Computed values

With r2SCAN+D4, we obtain for orthorhombic PSCl (space group Ama2, No. 40) an atomic volume of 27.5 Å3/atom. Calculations on Heusler LaAg₂In with DFT (PBE) yield an atomic volume of 23.8 Å3/atom. Experiment gives it a volume of 22.90 Å³/atom (diffraction). Calculations on hexagonal CrN (chromium(III) nitride) (space group P6₃/mmc, No. 194) with PET-OMat-S (machine-learned potential) yield an atomic volume of 8.1 Å3/atom. When CrN (Fm-3m) is measured, the volume is 8.92 Å³/atom (diffraction). With Stillinger-Weber (force field), we obtain for wurtzite gallium mononitride (space group P6₃mc, No. 186) (-1% uniaxial strain along [0001]) an atomic volume of 11.4 Å3/atom. Experiment gives unstrained GaN (P63mc) a volume of 11.52 Å³/atom (diffraction).